Calculations on Rh(001) on LaPO4(010) (monazite structure) with r2SCAN+rVV10 with HSE06 band edges yield an electron barrier of 4.06 eV.

Calculations on Na6OSI2 (Fm-3m) with DFT (PBEsol) yield a lowest optical phonon at the zone centre (negative if imaginary) of 38.10 cm⁻¹, a mean electronic relative permittivity of 3.683, a long-wavelength refractive index (mean over directions) of 1.919 and a birefringence (extraordinary less ordinary index) of 0.000.

Experiment gives Ba2YInSe5 (Cmc21) a volume of 29.37 Å³/atom (153 K, diffraction). Calculations on Ba$_{2}$YInSe$_{5}$ (Cmc2$_{1}$) with r2SCAN meta-GGA yield a volume of 30.4 Å³/atom.

Experimentally, AuI (P42/ncm) has a cohesive energy of 501 kJ/mol, or 2.6 eV per atom (heats of formation), a density of 8.25 g/cm³ (293 K, pycnometry) and a formation enthalpy of 0.2 kcal/mol (298 K). With r2SCAN+rVV10, we obtain for AuI (Cmme) an energy above hull of 6 meV/atom, a cohesive energy of 2.66 eV/atom, a density of 8.36 g/cm³ and a formation energy with spin-orbit coupling of 0.006 eV/atom.

With r2SCAN+U, we obtain for CuMnTe4O10 (P42/nbc) an electron density of states mass of 9.5 m_e, an effective density of conduction states at 300 K of 7.3e+20 per cm³, a distance to the next conduction band of its spin of 0.00 eV, a hole mass of 11 m_e, a hole density of states mass of 11 m_e and an effective density of valence states at 300 K of 8.8e+20 per cm³.

With r2SCAN + SOC, we obtain for BiInAl$_{2}$S$_{6}$ (C2/c) a undoped conductivity over relaxation time (best conducting, 900 K) of 0.00025 ×10¹⁸ per Ω m s, a undoped conductivity over relaxation time (second, 900 K) of 0.00021 ×10¹⁸ per Ω m s and a undoped conductivity over relaxation time (third, 900 K) of 0.00013 ×10¹⁸ per Ω m s.

With HSE06 hybrid DFT, we obtain for ordered Ga$_{0.75}$Al$_{0.25}$P (I$\bar{4}$2m) a computed least direct gap of 2.29 eV.

Calculations on Fe3Co4Pt3 (P3m1) with DFT (PBEsol) yield a formation energy of 0.07 eV/atom.